Band gap: theory against experiment

CrB-type ThIr. Calculations give 0.00 eV with r2SCAN+SOC, 0.00 eV with r2SCAN, 0.00 eV with PBEsol, 0.00 eV with PBE and 0.00 eV with LDA. Measurements give 0 eV (a metal, no gap).

tetragonal TlSe. Calculations give 0.28 eV with GLLB-SC, on the r2SCAN+rVV10 structure, 0.00 eV with LDA, 0.20 eV with PBE, 1.47 eV with PBE0, 0.52 eV with TASK, on the r2SCAN+rVV10 structure, 0.72 eV with HSE06, 0.57 eV with mBJ and 0.68 eV with G0W0 from r2SCAN, plus r2SCAN's shift by spin-orbit coupling, on the r2SCAN+rVV10 structure. Measurements give 0.74 eV (298 K) and 0.75 eV (tetragonal).

AgTaO(SeO3)2 (Cmcm). Calculations give 2.49 eV with r2SCAN-L, 2.44 eV with r2SCAN+D3(BJ), 4.27 eV with HSE12, 3.70 eV with HSE06, 3.84 eV with HSE06+D3, 2.09 eV with rev-vdW-DF2, 2.09 eV with LDA and 2.51 eV with r2SCAN+rVV10. In the lab it is 3.55 eV (powder, 295 K, diffuse reflectance).

Cs2Te (Pnma). Calculations give 3.40 eV with G0W0 with spin-orbit coupling, 2.65 eV with HSE06, 2.29 eV with r2SCAN, 2.36 eV with r2SCAN+rVV10, 1.74 eV with LDA, 3.37 eV with DD-r2SCANH with spin-orbit coupling, 1.81 eV with PBEsol and 1.76 eV with PBE. In the lab it is 3.3 eV and 3.2 eV (p-type).

Tl2CdSnSe4 (I-42m). Calculations give 1.11 eV with HSE06, 1.05 eV with r2SCAN, 0.20 eV with LDA, 0.76 eV with PBE, 1.91 eV with QSGW, on the r2SCAN+rVV10 structure, 0.39 eV with PBEsol, 1.10 eV with r2SCAN+D4 and 1.88 eV with PBE0. In the lab it is 1.39 eV (optical) and 1.32 eV (300 K, optical absorption).

Cs2Ga2Se5 (C2/c). Calculations give 2.03 eV with PBE. Experiment gives 2.08 eV (monoclinic, one-dimensional chains with diselenide units, powder, UV/vis diffuse reflectance).

K2C3O3N3H (Cmcm). Calculations give 5.89 eV with HSE06 and 4.94 eV with r2SCAN. Experiment gives 4.94 eV (optical gap, UV absorption cut-off edge).

Sr3Cu2Sc2O5Se2 (I4/mmm). Calculations give 2.13 eV with r2SCAN+D3(BJ), 2.01 eV with r2SCAN, 1.57 eV with N12, 1.56 eV with PBEsol, 1.39 eV with LDA, 2.75 eV with HSE06, 2.77 eV with TASK and 2.90 eV with DD-PBE0. Experiment gives 2.9 eV.

LaOS (Cmce). Calculations give 1.83 eV with r2SCAN, 3.33 eV with GW (G0W0 from HSE06), 3.06 eV with GW (G0W0 from r2SCAN), 1.35 eV with LDA, 2.50 eV with HSE06, 1.46 eV with PBE, 1.37 eV with PBEsol and 2.96 eV with B3PW91. Measurements give 2.56 eV (powder, diffuse reflectance).

Y3Pd (Pnma). Calculations give 0.00 eV with r2SCAN+rVV10, 0.00 eV with PBEsol, 0.00 eV with HSE06, 0.00 eV with mBEEF, 0.00 eV with LDA and 0.00 eV with r2SCAN. In the lab it is 0 eV (metallic, no gap).

CeCrB4 (Pbam). Calculations give 0.00 eV with r2SCAN. In the lab it is 0 eV (metallic, no gap).

1T-ZrSe2 (P-3m1). Calculations give 0.76 eV with r2SCAN, 0.20 eV with LDA, 0.87 eV with GW (G0W0 from PBE), 1.21 eV with GW (G0W0 from r2SCAN), 1.76 eV with PBE0, 0.55 eV with PBEsol with ACBN0's U's, 0.09 eV with PBEsol and 0.96 eV with HSE06. Experiment gives 1.1 eV (1T) and 1.2 eV (1T).